Calculated properties

Crystal  Space group  Case  Method  Remark  Result  measured
ordered Mg$_{0.5}$Zn$_{0.5}$O  P4/nmm, no. 129  biaxial ε$_{∥}$ = -2%, (001) plane  HSE06  -  calculated band gap 3.78 eV  Mg0.5Zn0.5O (alloy, P63mc): band gap = 4.5 eV (film)
Nb$_{2}$Ir$_{2}$InSb  I$\bar{4}$2d, no. 122  negative charge carriers (e⁻)  HSE06+SOC  -  S (300 K, doping 1e+18 cm⁻³) -443 μV/K; S (300 K, doping 1e+19 cm⁻³) -254 μV/K; S (300 K, doping 1e+20 cm⁻³) -100 μV/K; S (300 K, doping 1e+21 cm⁻³) -21 μV/K  -
Au$_{6}$Zn$_{6}$Ga  P6/mmm, no. 191  -  r2SCAN  -  electronic DOS at the Fermi energy 0.25 per eV per atom  -
C22H24Eu2O16  P-1  -  r2SCAN+rVV10  -  net magnetization 0.09 μB per atom  -
Hf$_{4}$CN$_{3}$  P$\bar{3}$m1, no. 164  -  r2SCAN, from the Fermi surface  -  average Drude plasma frequency 4.59 eV  -
FeSnWO6  C2/c  -  r2SCAN+U shifted to the HSE06 gap  -  calculated absorption onset energy minus bandgap 0.09 eV; direct absorption edge (α = 10 μm⁻¹) 2.57 eV; direct absorption coefficient at 589 nm 2.5 per μm; ideal solar cell efficiency η (thickness L = 0.5 μm, direct absorption) 22.2 %  -
α-Fe$_{2}$O$_{3}$  -  -  r2SCAN+D4  -  enthalpy of formation -1.75 eV/atom  formation enthalpy = -824.2 kJ/mol (α, 298 K)
SrCu$_{2}$GeS$_{4}$  P3$_{2}$21, no. 154  -  r2SCAN  -  electron band mass 0.66 mₑ  -
SnSe$_{3}$  P2$_{1}$/m, no. 11  -  HSE06+SOC  -  S (undoped, τ ∝ 1/DOS, 300 K) 39 μV/K; S (undoped, τ ∝ 1/DOS, 600 K) 61 μV/K; S (undoped, τ ∝ 1/DOS, 900 K) 66 μV/K  -
LaPdAlGa  C2/m, no. 12  SL with (m, n) = (2, 2)  r2SCAN  -  ρ 6.579 g cm⁻³; mean nearest-neighbour distance 2.701 Å; a 17.99 Å; b 4.422 Å; lattice parameter c 8.680 Å; conventional unit-cell parameter β 90.11 degrees  -
Cu2Al2Se3S  C2  N on Se's site, site 4c at 0.25 0.73 0.75  HSE06  further charges may be stable  acceptor level (0/−) above E$_{v}$ 0.31 eV; acceptor level (0/−) below E$_{c}$ 2.16 eV  -
Ta4NiP  P4/mcc  (100) surface, ending in half a plane of P over Ta  r2SCAN  -  electron work function 4.33 eV  -